Task: estimate the PBEsol+SOC result for cubic PtBi2.
Answer: electron phonon coupling lambda 0.14, three lowest branches share of lambda 18 %, superconducting temperature 0.00 K, superconducting temperature anisotropic 0.00 K, Sommerfeld coefficient with phonon enhancement 1.5 mJ/(K² mol of formula units) and states of both spins at Fermi level 0.19 per eV per atom
As measured, PtBi2 (Pa-3) has a superconducting temperature of 0.15 K (β) and a Sommerfeld coefficient of 2.001 mJ/(mol K²) (by relaxation calorimetry, on a single crystal).